Simulation summary

Compound, Symmetry, Theory, Volume [Å³/atom], expt.
tetragonal Ti2Cu2Nd2Ba2O11, P4/mmm, DFT (r2SCAN), 12.7, volume = 12.70 Å³/atom (diffraction)